Simulation summary

Task: estimate the DFT-r2SCAN result for La$_2$RuPt$_3$As$_4$ (P$\bar{4}$m2, tetragonal).
Answer: avg. Bader charge (La) 1.64 e, avg. Bader charge (Ru) -0.24 e, avg. Bader charge (Pt) -0.83 e and avg. Bader charge (As) -0.14 e

Q: What does DFT-r2SCAN give for xenotime-type europium arsenate?
A: The net magnetization is 0.85 T.

Q: What does PBEsol+DMFT at 600 K with U = 3 eV and a fixed double counting give for Heusler Co$_2$MnGa (Fm$\bar{3}$m, cubic) (u: 3.0, double counting: fixed, bands: pbesol, kelvin: 600)?
A: The magnetic-ion share of the DMFT DOS at the gap edge where that share is smaller (0 if gapless or if a wide band sets the gap) is 0.00 %.

Q: What does DFT-r2SCAN give for LiRaYO3 (Cmcm)?
A: The avg. Bader charge (Li) is 0.87 e, the avg. Bader charge (Ra) is 1.57 e, the avg. Bader charge (Y) is 2.15 e and the avg. Bader charge (O) is -1.53 e.

Q: What does r2SCAN+rVV10 give for RuTe7Se32 (P1)?
A: The average volume per atom is 30.7 Å^3/atom.

Q: What does DFT-r2SCAN give for V4CuGaC2 (P-6m2)?
A: The average volume per atom is 11.5 Å^3/atom.

Task: estimate the DFT-HSE06 result for KFeTeO$_6$ (P312, trigonal).
Answer: calculated energy gap 2.69 eV

Q: What does DFT-r2SCAN give for Pd5Ga (Cmmm)?
A: The E$_f$ is -0.33 eV atom⁻¹.

Q: What does r2SCAN with HSE06 band edges give for Co on Li's site in Li3BO3 (P21/c) (site 4e at 0.01 0.23 0.48)?
A: The charge-state transition level (+2/+1) under the CBM is 6.55 eV, the charge-state transition level (+1/0) referenced to the VBM is 3.74 eV, the charge-state transition level (+1/0) under the CBM is 3.53 eV, the charge-state transition level (0/-1) referenced to the VBM is 5.57 eV and the charge-state transition level (0/-1) under the CBM is 1.70 eV.

Task: estimate the DFT-HSE06 result for Au4AgIn (Cmmm).
Answer: average volume per atom 18.2 Å^3/atom

Task: estimate the r2SCAN with HSE06 band edges result for gallium on the sulfur site (Ga$_\text{S}$) in hexagonal gallium(III) sulfide (6a site at (0.0, 0.35, 0.87)) (remark: further charges may be stable).
Answer: zero-phonon transition energy for electron capture by the q = 0 defect 1.63 eV, lattice reorganization energy λ (e⁻ capture, initial q = 0) 0.61 eV, mean phonon energy ħω for electron capture at q = 0 28 meV, S (Huang–Rhys, lower bound) for e⁻ capture at q = 0 21.5, classical barrier for nonradiative electron capture in the 0 charge state 0.42 eV and luminescence peak if a centre of charge 0 captures an electron radiatively 1.02 eV

Task: estimate the r2SCAN+U+rVV10 result for WTeCl$_9$ (P$\bar{1}$, triclinic).
Answer: magnetization M 0.09 Bohr magnetons per atom

Q: What does DFT-r2SCAN give for Cu(O$_2$)(SeO$_3$) (P2$_1$/c, monoclinic)?
A: The shortest O–O distance is 1.20 Å, the minimum selenium–oxygen bond distance d$_{min}$ is 1.69 Å and the minimum copper–oxygen bond distance d$_{min}$ is 1.92 Å.

Q: What does DFT-r2SCAN give for CuScSeS (C2/m)?
A: The ∂E$_g$/∂p is -36.9 meV/GPa, the calculated change in band gap per unit volumetric strain is 2.47 eV, the calculated dE_g^dir/d ln V is 1.78 eV and the bulk modulus (K) is 67.1 GPa.

Measurements on Mg2SiO4 (Pnma) at ambient pressure find a volume of 10.37 Å³/atom (diffraction).
Task: estimate the DFT-r2SCAN result for Mg2SiO4 (Cmc21) (at 15 GPa).
Answer: average volume per atom 8.1 Å^3/atom

Task: estimate the DFT-r2SCAN result for Ca$_4$Pd$_3$ (R$\bar{3}$m, rhombohedral).
Answer: avg. Bader charge (Ca) 1.30 e and avg. Bader charge (Pd) -1.73 e